First-principles data

At the r2SCAN+rVV10 level, TlLaZnSe$_3$ (space group Cmcm, #63) shows a calculated smallest direct band-gap energy E$_g$,dir of 2.15 eV and a calculated band gap with SOC of 2.06 eV.
At the GGA-PBEsol level, Mg$_2$Zr$_3$H$_{10}$ (space group R-3m, #166) shows a calculated E$_g$ of 0.0 eV.
At the r²SCAN level, the (001) surface of Mg7In (space group I4/mmm) (ending in 2 Mg over 2 Mg and 2 Mg) shows a work function of 3.8 eV.
According to r2SCAN+rVV10, Ba$_3$BiSb (space group P2$_1$/c, #14) has a Pugh's ratio B/G of 2.18, a speed of longitudinal sound waves of 2.61 km/s, a shear-wave speed c$_s$ of 1.39 km/s, a Debye sound velocity v$_D$ of 1.56 km/s, a θ$_D$ of 130 K and a lower limit of lattice thermal conductivity of 0.24 W/m-K.
At the r²SCAN level, Co$_3$NiAl$_2$ (space group Cm, #8) shows a D(E) averaged from about 0.2 eV below to about 0.2 eV above E$_F$ of 0.627 states/eV per atom, a spin polarisation near the Fermi level of -43.02 % and a maximum atom-resolved spin moment of 1.645 μ_B.
At the HSE level, PaOI (space group C2/m, #12) shows a maximum absolute site-projected moment within Pa spheres of 0.74 μ_B.
At the r2SCAN with HSE06 band edges level, N on O's site in Ca5Si2O8(CO3) (space group P21/c) (site 4e at 0.26 0.7 0.21) (remark: further charges may be stable) shows a (0/-) defect level above the top of the valence band of 2.09 eV and a (0/-) defect level below the bottom of the conduction band of 4.30 eV.
According to HSE, rock-salt SrTe (space group Fm-3m) has an average volume per atom of 38 Å3/atom.
According to r²SCAN, Hf$_4$VSn$_3$ (space group I4/mcm, #140) has a plasma frequency of 1.72 eV, a root-mean-square Fermi velocity of 2.11 ×10⁵ m/s, a resistivity–mean free path product (ρλ) of 39.1 ×10⁻¹⁶ Ω m², a lowest plasma frequency ω$_p$ of 1.19 eV, an ω$_p$,max of 2.46 eV and a product of resistivity and electron mean free path along the most favourable axis of 22.5 ×10⁻¹⁶ Ω m².
According to r²SCAN, CoPd$_6$Cu$_3$ (space group P2$_1$/m, #11) has a D(E$_F$) of 0.46 per eV per atom.
According to LDA, AuBiO$_2$ (space group P2$_1$/m, #11) has an average volume per atom of 17 Å3/atom.
At the GGA-PBEsol level, selenium (space group C2, #5) shows a length of lattice vector a of 6.976 Å, a length of lattice vector b of 4.031 Å, a c-axis lattice parameter of 5.130 Å, a mass per unit volume of 5.454 g/cm3, a nearest-neighbor distance averaged over all atoms of 2.442 Å and an average distance d$_{avg}$ from Se to the 2 nearest atoms of 2.442 Å. As measured, Se (grey, P3121) has a density of 4.82 g/cm³ (293 K).
At the r²SCAN level, CaLa$_2$Sc (space group R-3m, #166) shows an electric field gradient (EFG) V$_{zz}$ at calcium nuclei of -2.23 ×10²¹ V/m², an EFG asymmetry (Ca) of 0.00, a magnitude of C$_Q$(Ca) of 2.20 MHz, a maximum calcium nuclear quadrupole resonance (NQR) frequency of 0.471 MHz, an electric field gradient (EFG) V$_{zz}$ at lanthanum nuclei of -7.27 ×10²¹ V/m² and an EFG asymmetry (La) of 0.00.
According to HSE06+SOC, AsSe$_2$ (space group C2, #5) has a thermoelectric power of the undoped crystal at 900 K with density-of-states scattering of 454 μV/K.
At the GGA-PBEsol level, ScMoSnN (space group P63mc) shows a min. optical phonon freq. at Γ (imag. as negative) of 66.30 cm^-1, a phonon-limited basal-plane resistivity at 300 K of 23.27 uOhm cm, a phonon-limited electrical resistivity ρ$_c$ at 300 K of 42.28 uOhm cm, an electron-phonon coupling strength λ of 0.415 and an electronic mean free path at T = 300 K of 6.911 nm.
According to HSE, Tc$_2$SBr$_2$Cl$_4$ (space group C2/m, #12) has a calculated E$_g$ of 0.0 eV.
At the r2SCAN+U level, nickelpicromerite (K$_2$Ni(SO$_4$)$_2$·6H$_2$O) shows a saturation magnetization of 0.073 T.
According to r²SCAN, PtSbSe (space group P3m1, #156) has a min. optical phonon freq. at Γ (imag. as negative) of 97.54 cm^-1.
At the HSE level, zincblende cadmium telluride (space group F-43m, #216) (+3% strain along the [001] axis, no transverse cell relaxation) shows a calculated minimum vertical band gap of 1.378 eV. Experimentally, unstrained CdTe (zincblende, F-43m) has a band gap of 1.49 eV (298 K, direct).
According to r²SCAN, Ac$_2$MgGa$_7$ (space group P-4m2, #115) has an average volume per atom of 22 Å3/atom.
According to r2SCAN+U, Hg$_2$VF$_8$ (space group C2/m, #12) has a formation energy relative to the convex hull of 0.0 meV per atom, a mass per unit volume of 6.70 g/cm3 and a formation energy E$_f$ calculated with spin–orbit coupling (SOC) of -2.247 eV atom⁻¹.
At the r²SCAN level, the HZO (001) surface (space group I4$_1$md, #109) (terminated by 2 O over HfZr) shows a mean surface excess energy per unit area of 1.43 J m-2, a position of filled surface states above the valence band edge of 0.70 eV, an unoccupied surface-state depth (E$_c$ − E$_{ss}$) of 0.12 eV and a mean direction-averaged surface stress (tensile positive) of 2.5 N/m.
According to optB88-vdW, L10 PtFe (space group P4/mmm) (+1.6% biaxial strain in the (001) plane, other dimensions held) (remark: not the ground state) has a D(E) averaged from about 0.4 eV below to about 0.4 eV above E$_F$ of 1.346 states/eV per atom and a maximum atom-resolved spin moment of 2.956 μ_B. In the lab, PtFe (P4/mmm) shows an ordered moment of 2.8 μB (for Fe, by neutron diffraction, on a bulk sample).
At the r²SCAN level, Ti$_2$BiSb (space group Pbcm, #57) shows an average QTAIM atomic volume of Ti of 12.4 Å³, an average QTAIM atomic volume of Bi of 34.2 Å³ and an average QTAIM atomic volume of Sb of 32.8 Å³.